DFT results

1. Fe2CuAl3 [P4/mmm], -1.5% uniaxial strain along [110]: DFT (PBEsol) lowest optical phonon at the zone centre (negative if imaginary) 146.7 cm⁻¹
2. intermetallic VMnAl [I4mm]: DFT (PBEsol) lowest optical phonon at the zone centre (negative if imaginary) 209.9 cm⁻¹
3. intermetallic NbRuAl [Cmcm]: HSE06 hybrid DFT computed band gap 0.00 eV
4. C34H8Cu4F20 [P-1]: r2SCAN+rVV10 energy above hull 406 meV/atom, cohesive energy 5.27 eV/atom, density 2.30 g/cm³
5. SiBCNH3Cl5 [P21/m]: r2SCAN + spin-orbit coupling valence spin splitting 0.00 meV, valence spin splitting coefficient α 0.00 eV Å, conduction spin splitting 0.00 meV, conduction spin splitting coefficient α 0.00 eV Å
6. Zr5In3 [Cmmm]: r2SCAN meta-GGA electrons per atom (filled shells, Zr 4d) 3.1, band centre from the Fermi level (filled shells, Zr 4d) -1.46 eV, electrons per atom (filled shells, In 5s) 1.1, band centre from the Fermi level (filled shells, In 5s) -6.14 eV, electrons per atom (filled shells, In 5p) 2.3, band centre from the Fermi level (filled shells, In 5p) -2.55 eV
7. Fm-3m HfC(100) on I41md TaP(001), fit 2: r2SCAN+rVV10 shortest distance across 2.26 Å, contact potential -0.384 eV
8. AlB4N5 [I-4]: vdW-DF2 computed band gap 4.62 eV
9. C2H4N2O4 [P-1]: r2SCAN+rVV10 electron mass (at 6° from b) 5.9 m_e, electron mass (at 5° from the normal to the ab plane) 44 m_e
10. intermetallic NbW4Mo [C2/m], +3% uniaxial strain along [010]: MACE-MPA-0 (machine-learned potential) (remark: without LO-TO splitting) highest zone-center phonon frequency 255 cm-1
11. P4N3Cl11 [R3]: r2SCAN+rVV10 shifted to the HSE06 gap onset of direct absorption at 1 per μm 4.29 eV, computed onset above band gap 0.01 eV, onset of direct absorption at 10 per μm 4.37 eV, direct absorption at 589 nm 0.00 per μm, efficiency of an ideal solar cell 0.5 μm thick by direct absorption 0.0 %
12. intermetallic Zr3Rh2PdAl3 [P-62m]: r2SCAN meta-GGA density of states within about 0.2 eV of the Fermi level 0.465 states/eV per atom
13. PbMgCd2Zn2Se6 [Cm]: r2SCAN meta-GGA mean distance from Cd to its 4 nearest neighbours 2.660 Å, mean distance from Mg to its 4 nearest neighbours 2.598 Å
14. melt-quenched amorphous Al0.73Si0.27Ox: r2SCAN+rVV10 (remark: a learned potential made the glass) mean Born charge (Al) 2.76 e, mean Born charge (O) -1.76 e, mean Born charge (Si) 3.18 e
15. CsSbTe2 [R3m]: vdW-DF2 shear modulus (Hill average) 11.64 GPa, Young's modulus (Hill average) 29.90 GPa, elastic constant C11 34.82 GPa, elastic constant C12 15.24 GPa, elastic constant C13 16.48 GPa
16. R-3m NaN3(01-12) on Pbcm PbO(100): r2SCAN+rVV10 with HSE06 band edges valence offset (film less substrate) -0.84 eV, conduction offset (film less substrate) 1.49 eV
17. Rb2Ti4O9 (rubidium tetratitanate) [C2/m]: r2SCAN meta-GGA distance to the next valence band 0.00 eV
18. L12 Ni3Fe [Pm-3m], +2.4% biaxial strain in the (001) plane: MACE-MPA-0 (machine-learned potential) lowest optical phonon at the zone centre (negative if imaginary) 170.6 cm⁻¹
19. Rb2Ti(IO3)6 [R-3]: r2SCAN meta-GGA volume 16.1 Å³/atom; vs experiment: volume = 15.81 Å³/atom (296 K, diffraction)
20. titanium zinc carbide (Ti2ZnC) [P63/mmc]: r2SCAN meta-GGA computed band gap 0.00 eV
21. GeOSe [Cc]: r2SCAN meta-GGA energy above hull 122 meV/atom, cohesive energy 4.03 eV/atom, density 4.15 g/cm³
22. intermetallic Sr2Ca6Ir [Fm-3m]: r2SCAN meta-GGA unscreened plasma energy of free electrons 2.62 eV, lowest plasmon 4.46 eV, width of clear window above plasmon 0.00 eV, plasmonic quality −ε1/ε2 at 633 nm 0.93, sunlight absorbed by an opaque piece 34 %, daylight through a 10 nm film 55 %
23. (001) intermetallic TaPt2 surface [Cmcm], 11.8 Å film: r2SCAN meta-GGA mean distance to the nearest neighbour 2.686 Å, distance between the film's outermost nuclei 9.454 Å, shortest distance between two atoms 2.675 Å
24. C18H28CuF2N4O6 [P-1]: HSE06 hybrid DFT computed least direct gap 4.00 eV